Cesium's first ionization energy is 3.89 eV.

The measured first ionization energy of barium is 5.21 eV.

The measured first ionization energy of lanthanum is 5.58 eV.

Tables give the first ionization energy of cerium as 5.54 eV.

Praseodymium has a first ionization energy of 5.47 eV.

Neodymium has a first ionization energy of 5.53 eV.